Q: What does r2SCAN give for Sc8P4S3 in No. 12?
A: The nearest neighbours (Sc–P) is 2.56 Å and the nearest neighbours (Sc–S) is 2.62 Å.

Q: What does r2SCAN+D3(BJ)-ATM give for the (100) Cd2Zn3Se5 surface in No. 119 (8.2 Å film) (remark: doubtful: it includes the strain energy of another functional's geometry)?
A: The surface energy is 0.48 J/m2.

Q: What does r2SCAN give for Ba2CuO2Cl in No. 166 (at 300 K)?
A: The lattice thermal conductivity is 3.6 W/(m K), the isotopically pure lattice thermal conductivity is 3.6 W/(m K), the lattice thermal conductivity in 100 nm grains is 2.7 W/(m K), the lattice thermal diffusivity is 2.4 mm²/s, the isochoric heat capacity is 1.48 MJ/(m³ K) and the heat capacity weighted anharmonic linewidth percent of frequency is 2.6.

Q: What does r2SCAN give for Y2BeO4 in No. 62?
A: The highest phonon frequency is 1091 cm-1, the highest longitudinal phonon frequency at gamma is 1091 cm-1, the mean phonon frequency is 402 cm-1, the Debye temperature of the mean phonon frequency is 772 K, the widest phonon gap is 154 cm-1 and the zero point energy is 74.8 meV/atom.

Task: estimate the SOGGA result for a neutral hafnium monovacancy in HfNbRh6 in No. 123 (32-atom cell, from the pure elements) (remark: doubtful: it includes the strain energy of another functional's geometry).
Answer: formation energy 6.32 eV

Task: estimate the DD-RSH-CAM result for a sulfur monovacancy in WSeS in No. 164.
Answer: transition level above valence band (0/-1) 1.25 eV and transition level below conduction band (0/-1) 0.15 eV

Task: estimate the PET-OMat-S (machine-learned potential) result for Rh2CdHg3 in No. 65 (+1.5% uniaxial strain along [010]).
Answer: lowest optical phonon at the zone centre (negative if imaginary) 51.40 cm⁻¹

Task: estimate the r2SCAN+rVV10 result for a bcc Na (110)/hexagonal NbN (10-10) stack, lattice match 3.
Answer: work of separation 1.42 J/m², shortest distance across 2.36 Å and contact potential -2.72 eV

Task: estimate the r2SCAN with HSE06 band edges result for Na vacancy in Na2Cu4S3 in C2/m (site 4i at 0.31 0 0.16, in the growth that favours it most).
Answer: formation energy with Fermi level at valence band top (charge 0) 0.51 eV and formation energy with Fermi level at valence band top (charge -1) 0.55 eV

Q: What does r2SCAN give for FeNiP in P-62m?
A: The field gradient Vzz (Fe) is 1.31 ×10²¹ V/m², the field gradient's asymmetry (Fe) is 0.92, the field gradient Vzz (Ni) is 2.34 ×10²¹ V/m², the field gradient's asymmetry (Ni) is 0.60, the quadrupole coupling size (Ni) is 9.18 MHz and the highest NQR line (Ni) is 4.86 MHz.

Q: What does r2SCAN give for FeNiAs6 in No. 12?
A: The field gradient Vzz (Fe) is -1.63 ×10²¹ V/m², the field gradient's asymmetry (Fe) is 0.28, the field gradient Vzz (Ni) is -2.35 ×10²¹ V/m², the field gradient's asymmetry (Ni) is 0.39, the quadrupole coupling size (Ni) is 9.20 MHz and the highest NQR line (Ni) is 4.71 MHz.

As measured, PdSe (P42/mbc) has a volume of 19.50 Å³/atom (153 K, diffraction).
Task: estimate the PBE result for PdSe in No. 135.
Answer: volume 20.5 Å³/atom

Task: estimate the PBEsol+SOC result for Ca5VO6 in No. 12 (-2% uniaxial strain along [010]) (remark: not the ground state).
Answer: net magnetic moment 0.25 μB/atom

Q: What does HSE06 give for arsenic incorporated on the nitrogen site in Si3N4 glass (mean over sites) (remark: this method failed its lab check in oxides; a learned potential made the glass; only 2 of 6 sites gave a value)?
A: The effective correlation energy U (charge 0) is 2.83 eV.

Task: estimate the r2SCAN result for BiGaCr2S6 in P21/m (at 300 K).
Answer: lattice thermal conductivity 6.4 W/(m K), isotopically pure lattice thermal conductivity 6.5 W/(m K), lattice thermal conductivity in 100 nm grains 4.4 W/(m K), lattice thermal diffusivity 3.6 mm²/s, isochoric heat capacity 1.80 MJ/(m³ K) and heat capacity weighted anharmonic linewidth percent of frequency 0.88

Measurements on Cs2ZrF6 (P-3m1) find a volume of 19.81 Å³/atom (diffraction).
Q: What does vdW-DF-C09 give for Cs2ZrF6 in P-3m1?
A: The volume is 18.6 Å³/atom.

Q: What does r2SCAN+rVV10 shifted to the HSE06 gap give for Tl3Ce3PaS8 in No. 166?
A: The computed onset above band gap is 0.00 eV, the onset of direct absorption at 10 per μm is 4.49 eV, the direct absorption at 589 nm is 2.6 per μm and the efficiency of an ideal solar cell 0.5 μm thick by direct absorption is 22.1 %.

Q: What does Boltzmann equation in r2SCAN+rVV10 give for CaMg2Se3 in No. 164 (temperature: 300, grain: 20)?
A: The mean lattice thermal conductivity at 300 K by the Boltzmann equation in r2SCAN is 5.83 W/(m K), the lattice thermal conductivity in its worst direction at 300 K by the Boltzmann equation in r2SCAN is 5.55 W/(m K), the ratio of the best direction's lattice thermal conductivity to the worst's at 300 K by the Boltzmann equation in r2SCAN is 1.15, the mean width of the phonons, as a share of their frequency, at 300 K by the Boltzmann equation in r2SCAN is 2.52 %, the share of the lattice thermal conductivity that is tunnelling between modes at 300 K by the Boltzmann equation in r2SCAN is 4.22 % and the mean lattice thermal conductivity in r2SCAN with dispersion forces at 300 K in grains of 20 nm is 2.8 W/(m K).

Task: estimate the PBEsol result for MnPdNi3 in Cm.
Answer: lattice constant a 4.393 Å, lattice constant b 2.537 Å, lattice constant c 10.31 Å, density 9.850 g/cm³, mean distance to the nearest neighbour 2.452 Å and mean distance from Mn to its 12 nearest neighbours 2.481 Å

Q: What does r2SCAN give for aluminum incorporated on the gallium sublattice (site 3 of 8) in Ga4As3Sb in No. 8 (1 in 24)?
A: The lattice constant a is 7.087 Å, the lattice constant b is 4.093 Å, the lattice constant c is 26.87 Å, the mean distance from the doped site to its 4 nearest neighbours is 2.482 Å and the change in volume per atom is 0.013 %.

Task: estimate the HSE06 result for the (001) Cs2Ni(NO3)4 surface in No. 2 (CsO-terminated, with O beneath, from the bulk band edges).
Answer: surface ionization energy 6.85 eV

Q: What does rSCAN give for Sn3Si5C8 in No. 156 (at 1.5 GPa)?
A: The computed band gap is 0.00 eV.

Q: What does r2SCAN give for Tc3Ir in No. 194?
A: The nearest neighbours (Tc–Tc) is 2.65 Å and the nearest neighbours (Tc–Ir) is 2.71 Å.

Task: estimate the r2SCAN+rVV10 result for LuInBr6 in No. 5.
Answer: electrons per atom (filled shells, Br 4p) 5.3 and band centre from the valence band top (filled shells, Br 4p) -1.38 eV

Q: What does r2SCAN+rVV10 give for hafnium aluminum zirconium oxide glass (Al/(Hf+Al+Zr) = 0.25, Zr/(Hf+Al+Zr) = 0.22) (remark: a learned potential made the glass)?
A: The density is 7.30 g/cm³.

Q: What does rVV10 give for a 2D sheet of MoTe2 in No. 187 (4 layers)?
A: The cleavage energy is 0.43 J/m2.

Task: estimate the HSE06 result for MgY2Cu in No. 65.
Answer: computed band gap 0.00 eV

Q: What does r2SCAN give for Ti5Si4 in Pnma?
A: The mean phonon frequency (Ti) is 244 cm-1 and the mean phonon frequency (Si) is 325 cm-1.

Task: estimate the r2SCAN+rVV10 result for Cs2Se4S in P-1.
Answer: electron density of states mass 1.4 m_e, effective density of conduction states at 300 K 4e+19 per cm³, distance to the next conduction band 0.56 eV, hole mass 1.5 m_e, hole density of states mass 3.5 m_e and effective density of valence states at 300 K 1.7e+20 per cm³

Q: What does r2SCAN give for YGaCl6 in No. 148?
A: The shear modulus (Hill average) is 20.50 GPa, the Young's modulus (Hill average) is 49.89 GPa, the elastic constant C11 is 50.63 GPa, the elastic constant C12 is 7.30 GPa and the elastic constant C13 is 22.92 GPa.

Task: estimate the PBEsol result for aluminum incorporated on the germanium sublattice (6-fold site) in TiV3C2Ge2 in No. 156 (1 in 8).
Answer: density of states within about 0.4 eV of the Fermi level 0.596 states/eV per atom

Q: What does r2SCAN give for Cu3Ir4O12 in No. 204?
A: The sizes of spin moments (with spin-orbit coupling, Cu) is 0.38 μB.